zincblende indium nitride (under uniaxial strain of -2.4% in the [111] direction) was studied in PET-MAD-S 1.6+D3(BJ) (machine-learned potential), where its strain energy per atom equals 5.923 meV/atom and its uniaxial normal stress (compression negative) equals -4.958 GPa.
As measured, PuTe (Fm-3m) has a = 6.151 Å (diffraction) and a density of 10.33 g/cm³ (NaCl type, from X-ray cell). Within PBEsol, PuTe (Fm-3m) is found to have an a-axis length of 6.172 Å, a theoretical density of 10.50 g/cc, a mean NN distance of 3.086 Å and a shortest nearest-neighbor distance of 3.086 Å.